Computed values

Q: What does r2SCAN+U give for Sr₃LaMnCrO₈ [#38]?
A: The electron effective mass is 0.71 m₀.

In the lab, CaZrO3 (orthorhombic perovskite, Pnma) shows a refractive index of 2.06 (at 589 nm, greatest principal value).
Q: What does r2SCAN shifted to the HSE06 gap give for CaZrO3 [R-3]?
A: The n∞ is 1.91, the clamped-ion dielectric permittivity ε(∞) is 3.65, the index of refraction at 589 nm is 1.94, the static electronic birefringence is 0.073, the 589 nm birefringence is 0.078 and the V-number is 44.

Task: estimate the r2SCAN result for barium neodymium ruthenium oxide (Ba₂NdRuO₆) [#12] (remark: without LO-TO splitting).
Answer: ω_max(Γ) 758 cm-1

Task: estimate the r2SCAN+rVV10 result for In₃AsP₂ [#9].
Answer: phonon contribution to the Helmholtz free energy (T = 50 K) 34 meV/atom, phonon contribution to the Helmholtz free energy (T = 100 K) 29 meV/atom, phonon contribution to the Helmholtz free energy (T = 200 K) 9 meV/atom, phonon contribution to the Helmholtz free energy (T = 298 K) -21 meV/atom, phonon contribution to the Helmholtz free energy (T = 600 K) -156 meV/atom and phonon contribution to the Helmholtz free energy (T = 1000 K) -393 meV/atom

Q: What does SevenNet-0 (machine-learned potential) give for Ir₇Cd intermetallic [#225] (in the Ir₇Ga lattice)?
A: The vL (polycrystal) is 4.545 km/s, the speed of sound (shear waves, polycrystal) is 1.876 km/s and the θD^el is 258.6 K.

Q: What does r2SCAN give for rubidium strontium cerium oxide (Rb₃Sr₂CeO₆) [#12]?
A: The Ce local moment is 0.04 Bohr magnetons.

Task: estimate the r2SCAN with spin–orbit coupling result for CB electrons in IrAl₃ intermetallic [#194] (remark: The undoped crystal's own electrons and holes change the coefficient by 10 μV/K or more up to 10²¹ per cm³ at 300 K, up to 10²¹ at 600 K and up to 10²¹ at 900 K, and the second set's often at heavier doping and lower temperature too. Those values hang on the overlap, and on giving electrons and holes the same relaxation time. HSE06 gives these bands no gap).
Answer: maximum power factor per unit relaxation time (PF/τ) at 300 K 0.40 ×10¹⁰ W/(m K² s), maximum power factor per unit relaxation time (PF/τ) at 600 K 1.0 ×10¹⁰ W/(m K² s) and maximum power factor per unit relaxation time (PF/τ) at 900 K 1.2 ×10¹⁰ W/(m K² s)

Q: What does r2SCAN give for lanthanum nickel phosphide (La₃Ni₄P₄) [#71]?
A: The average partial charge on lanthanum by Bader partitioning is 1.52 e, the average partial charge on nickel by Bader partitioning is -0.17 e and the average partial charge on phosphorus by Bader partitioning is -0.97 e.

Task: estimate the r2SCAN+rVV10 result for palladium bismuth antimonide (PdBiSb) [#216].
Answer: imaginary part of the dielectric constant due to interband transitions at 0.5 eV 165, imaginary part of the dielectric constant due to interband transitions at 0.75 eV 121, imaginary part of the dielectric constant due to interband transitions at 1 eV 83, imaginary part of the dielectric constant due to interband transitions at 1.25 eV 39, imaginary part of the dielectric constant due to interband transitions at 1.5 eV 29 and imaginary part of the dielectric constant due to interband transitions at 2 eV 21

Task: estimate the r2SCAN result for tantalum nitride (Ta₂₀N₁₉) [#166].
Answer: volume 11 Å³/atom

Q: What does r2SCAN+rVV10 give for KBaNpS4 [I4mm]?
A: The Ba quadrupolar coupling magnitude is 29.4 MHz and the highest nuclear quadrupole resonance frequency of barium is 14.7 MHz.

Task: estimate the r2SCAN result for Ba5(BO3)3F [Pnma].
Answer: elastic shear modulus 23.9 GPa, Young's modulus of elasticity 62.8 GPa, Poisson coefficient 0.32, volumetric mass density 5.02 g cm⁻³, K 55.2 GPa and universal anisotropy index (5G_V/GR + KV/KR − 6) 0.52

Q: What does r2SCAN give for Yb2Cd(BO3)2 [C2/m]?
A: The unscreened free-carrier plasma energy ħω_p is 0.92 eV, the smallest principal Drude plasma energy ħω_p is 0.81 eV, the αs (opaque sample) is 88 %, the visible transmittance T_vis at a film thickness of 10 nm is 91 %, the width of the hyperbolic frequency range is 0.00 eV and the absorptive part ε2 of the interband dielectric function averaged from 800 to 2500 nm is 2.6.

Task: estimate the r2SCAN+rVV10 result for calcium tin sulfide (Ca₂SnS₄) [#65] (at a temperature of 600 K).
Answer: a-axis phonon thermal conductivity κph 2.6 W m-1 K-1, lattice thermal conductivity along the b axis 2.4 W m-1 K-1 and lattice thermal conductivity κl in the c direction 4.4 W m-1 K-1

Task: estimate the r2SCAN+rVV10 with HSE06 band edges result for a RbTbSe₂(10-14)/InP(110) heterostructure (remark: 4f levels left out).
Answer: valence band discontinuity ΔEv (positive if higher in RbTbSe₂) -0.125 eV and conduction band discontinuity ΔEc (positive if higher in RbTbSe₂) 1.03 eV

In the lab, Mg(OH)2 (P-3m1) shows a bulk modulus of 46 GPa (Brillouin scattering).
Q: What does optB88-vdW give for brucite magnesium dihydroxide?
A: The compression modulus is 52 GPa.

Q: What does r2SCAN give for potassium rhodium antimonide (KRh₄Sb₁₂) [#204]?
A: The total magnetic moment per atom is 0.0 Bohr magnetons per atom.

Task: estimate the PET-OMat-S (machine-learned potential) result for BaFe₂SbAs [#107] (in the BaMn₂SbAs lattice) (remark: without LO-TO splitting).
Answer: ω_max(Γ) 273 cm-1

Task: estimate the HSE06 with spin–orbit coupling result for holes in indium monotelluride [#166].
Answer: maximum power factor per unit relaxation time (PF/τ) at 300 K 3.4 ×10¹⁰ W/(m K² s), maximum power factor per unit relaxation time (PF/τ) at 600 K 8.9 ×10¹⁰ W/(m K² s) and maximum power factor per unit relaxation time (PF/τ) at 900 K 15 ×10¹⁰ W/(m K² s)

Q: What does r2SCAN give for potassium barium bismuth oxide (KBa₂BiO₅) [#71]?
A: The formation energy is -2.0 eV per atom.

Q: What does r2SCAN give for rubidium neptunium molybdenum oxide (RbNpMoO₆) [#12]?
A: The formation energy is -2.6 eV per atom.

Q: What does r2SCAN give for Sr2CaPdPt6B2 [R-3m]?
A: The average partial charge on strontium by Bader partitioning is 1.36 e, the average partial charge on calcium by Bader partitioning is 1.45 e, the average partial charge on palladium by Bader partitioning is -0.51 e, the average partial charge on platinum by Bader partitioning is -0.73 e and the average partial charge on boron by Bader partitioning is 0.36 e.

Q: What does LDA give for MgZn₅S₃Te₃ [#156] (+1.5% uniaxial deformation along [11-20])?
A: The calculated smallest valence-to-conduction band gap at the same k-point is 0.294 eV.

Q: What does r2SCAN give for CaScZn₄ intermetallic [#47]?
A: The PDOS(EF) of calcium 3d orbitals per eV per atom of Ca is 0.57, the PDOS(EF) of scandium 3d orbitals per eV per atom of Sc is 1.01 and the PDOS(EF) of zinc 3d orbitals per eV per atom of Zn is 0.007.